{"formula": "Tl2SnVBr6", "sg": "P21/c", "xc": "r²SCAN+U+rVV10", "sizes of spin moments (with spin-orbit coupling, V) [μB]": 2.59}
{"formula": "Cu₂ZnSiS₂Se₂", "sg": "Fmm2, No. 42", "case": "-3% biaxial strain in the (001) plane", "xc": "HSE06", "lowest optical phonon at the zone centre (negative if imaginary) [cm⁻¹]": 71.33}
{"formula": "Nb₄V₂Si₃C₃", "sg": "C2/c, No. 15", "xc": "r²SCAN", "states at the Fermi level [per eV per atom]": 0.45}
{"formula": "ZnSnSi₂O₆", "sg": "C2/c, No. 15", "xc": "r²SCAN", "mean Bader basin volume (Zn) [Å³]": 11.2, "mean Bader basin volume (Sn) [Å³]": 21.6, "mean Bader basin volume (Si) [Å³]": 2.8, "mean Bader basin volume (O) [Å³]": 15.8}
{"formula": "Mg₃Pd", "sg": "Pmmn, No. 59", "xc": "r²SCAN", "plasma frequency [eV]": 6.44, "rms Fermi velocity [×10⁵ m/s]": 8.82, "resistivity times mean free path [×10⁻¹⁶ Ω m²]": 11.2, "lowest plasma frequency [eV]": 5.68, "highest plasma frequency [eV]": 7.52, "resistivity times mean free path along best axis [×10⁻¹⁶ Ω m²]": 8.80}
{"formula": "YPt₂Pd", "sg": "P4/mmm, No. 123", "case": "point defect Al_Pt, 1 in 16", "xc": "HSE06", "density of states within about 0.4 eV of the Fermi level [states/eV per atom]": 0.293}
{"formula": "Sr₂Cu₃O₄Br₂", "sg": "I4/mmm, No. 139", "xc": "r²SCAN", "gap slope with pressure [meV/GPa]": 25.9, "calculated gap slope with log volume [eV]": -1.16, "calculated least direct gap slope with log volume [eV]": -0.69, "log moment slope with log volume": 0.01, "hydrostatic bulk modulus [GPa]": 44.7}
{"formula": "TbRhIn₅", "sg": "P4/mmm, No. 123", "xc": "r²SCAN", "nearest neighbours (Rh–In) [Å]": 2.74, "nearest neighbours (In–In) [Å]": 2.95, "nearest neighbours (Tb–In) [Å]": 3.22}
{"formula": "Na₃NpZr₂N₆", "sg": "C2/m, No. 12", "xc": "r²SCAN", "volume [Å³ per atom]": 13.4}
{"formula": "cubic Dy₂O₃", "xc": "rev-vdW-DF2", "energy of formation [eV per atom]": -3.76, "measured": "formation enthalpy -1863.6 kJ/mol"}
{"formula": "Ge₂Sb₂Se₅", "sg": "P3̄m1, No. 164", "xc": "r²SCAN+rVV10", "electron mass (in the ab plane) [m_e]": 0.16, "electron mass (along c) [m_e]": 0.59}
{"formula": "SrSeO₄", "sg": "I4₁/a, No. 88", "xc": "r²SCAN shifted to the HSE06 gap", "onset of direct absorption at 1 per μm [eV]": 6.05, "calculated onset above band gap [eV]": 0.18, "onset of direct absorption at 10 per μm [eV]": 6.83, "direct absorption at 589 nm [per μm]": 0.00, "efficiency of an ideal solar cell 0.5 μm thick by direct absorption [%]": 0.0}
{"formula": "BN", "case": "Cl migration by the interstitial mechanism, hexagonal, charge -1", "xc": "RPA+ on HSE06's orbitals", "remark": "this method missed its lab check", "migration barrier (within the (0 0 1) plane) [eV]": 0.25}
{"formula": "AcZn3N3", "sg": "P63/m", "xc": "r²SCAN", "field gradient Vzz (N) [×10²¹ V/m²]": 1.48, "field gradient's asymmetry (N)": 0.80, "quadrupole coupling size (N) [MHz]": 0.732, "highest NQR line (N) [MHz]": 0.695}
{"formula": "CaCu₂F₈", "sg": "I422, No. 97", "case": "holes in the valence band", "xc": "HSE06 + SOC", "remark": "The holes are so heavy that they may hop rather than move in bands, which the calculation assumes", "Seebeck coefficient at 900 K (doping 1e+18 per cm³) [μV/K]": 880, "Seebeck coefficient at 900 K (doping 1e+19 per cm³) [μV/K]": 682, "Seebeck coefficient at 900 K (doping 1e+20 per cm³) [μV/K]": 484, "Seebeck coefficient at 900 K (doping 1e+21 per cm³) [μV/K]": 286}
{"formula": "Mg2NiRh", "sg": "P4/mmm", "xc": "r²SCAN", "remark": "metallic, and in good metals electrons carry most of the heat", "bulk over shear modulus": 1.84, "longitudinal sound speed [km/s]": 5.67, "transverse sound speed [km/s]": 3.18, "mean sound speed [km/s]": 3.54, "Debye temperature [K]": 435, "minimum lattice thermal conductivity [W/(m K)]": 1.1}
{"formula": "Pd₈Ag", "sg": "I4/mmm, No. 139", "xc": "r²SCAN", "colour CIELAB (L*)": 86, "colour CIELAB (a*)": 0.00, "colour CIELAB (b*)": 4, "colour CIELAB (C*)": 4}
{"formula": "La₂HgC₂", "sg": "C2/c, No. 15", "xc": "r²SCAN", "mean Bader charge (La) [e]": 1.59, "mean Bader charge (Hg) [e]": -0.95, "mean Bader charge (C) [e]": -1.11}
{"formula": "ZrPtGe", "sg": "Pnma", "xc": "r²SCAN + SOC", "remark": "The undoped crystal's own electrons and holes change the coefficient by 10 μV/K or more up to 10²⁰ per cm³ at 300 K, up to 10²¹ at 600 K and up to 10²¹ at 900 K, and the second set's often at heavier doping and lower temperature too. Those values, of which some even have their sign reversed, hang on the overlap, and on giving electrons and holes the same relaxation time. HSE06 gives these bands no gap", "undoped Seebeck coefficient (a, 300 K) [μV/K]": 27, "undoped Seebeck coefficient (a, 600 K) [μV/K]": 54, "undoped Seebeck coefficient (a, 900 K) [μV/K]": 50, "undoped Seebeck coefficient (b, 300 K) [μV/K]": -40, "undoped Seebeck coefficient (b, 600 K) [μV/K]": -46, "undoped Seebeck coefficient (b, 900 K) [μV/K]": -42}
{"formula": "WN2", "sg": "Fd-3m", "case": "N vacancy", "xc": "r²SCAN with HSE06 band edges", "transition level above valence band (+1/0) [eV]": 1.37, "transition level below conduction band (+1/0) [eV]": 0.00}
{"formula": "TiMn₂Ga₄", "sg": "I4/mmm, No. 139", "xc": "r²SCAN", "states at the Fermi level [per eV per atom]": 0.44}
{"formula": "MgCd(AsO₄)F", "sg": "C2/c, No. 15", "xc": "r²SCAN + SOC", "valence spin splitting [meV]": 0.00, "valence spin splitting coefficient α [eV Å]": 0.00, "conduction spin splitting [meV]": 0.00, "conduction spin splitting coefficient α [eV Å]": 0.00}
{"formula": "Sc₃WB₇", "sg": "Cmcm, No. 63", "xc": "r²SCAN", "absorption of a small sphere in water (400 to 700 nm) [μm²/μm³]": 13, "absorption of a small sphere in water (700 to 1350 nm) [μm²/μm³]": 6.0}
{"formula": "Pd8Zn2In", "sg": "C2/m", "xc": "r²SCAN", "resistivity times mean free path along worst axis [×10⁻¹⁶ Ω m²]": 23.7}
{"formula": "orthorhombic CuSe", "xc": "HSE06", "calculated band gap [eV]": 0.00}
{"formula": "Sr₂MnSbO₆", "sg": "I4/m, No. 87", "xc": "r²SCAN", "shear modulus [GPa]": 78, "Young's modulus [GPa]": 199}
{"formula": "SnSbS2Br", "sg": "P21/m", "xc": "r²SCAN+rVV10 shifted to the HSE06 gap", "refractive index at long wavelengths": 2.68, "electronic permittivity": 7.19, "refractive index at 589 nm": 3.01, "birefringence at long wavelengths": 0.121, "birefringence at 589 nm": 0.155, "onset of direct absorption at 1 per μm [eV]": 2.25}
{"formula": "Ga₂TeS₅", "sg": "P1, No. 1", "xc": "HSE06", "calculated band gap [eV]": 2.56}
{"formula": "C₈H₈Cl₂N₄Zn", "sg": "Ccce, No. 68", "xc": "r²SCAN+rVV10", "rms displacement along one axis at 298 K (Zn) [Å]": 0.125, "rms displacement along one axis at 298 K (C) [Å]": 0.149, "rms displacement along one axis at 298 K (N) [Å]": 0.141, "rms displacement along one axis at 298 K (H) [Å]": 0.215, "rms displacement along one axis at 298 K (Cl) [Å]": 0.156}
{"formula": "BaCa₄Si₂N₆", "sg": "C2/c, No. 15", "xc": "PBEsol ΔSCF, scaled to measurement", "estimated energy of Ce³⁺'s lowest 4f-5d absorption [eV]": 1.88}
{"formula": "Ti4NiRh", "sg": "P4/mmm", "xc": "SevenNet-0 (machine-learned potential)", "elastic constant C44 [GPa]": 39.18, "Poisson's ratio (Hill average)": 0.397, "longitudinal speed of sound in a polycrystal [km/s]": 5.870, "transverse speed of sound in a polycrystal [km/s]": 2.428, "elastic Debye temperature [K]": 331.2}
{"formula": "ν-DyBO₃", "xc": "r²SCAN", "remark": "4f levels left out", "energy above hull [meV/atom]": 23, "density [g/cm³]": 6.66, "measured": "density 7.113 g/cm³ (χ-DyBO3 (triclinic), polymorph made under high pressure)"}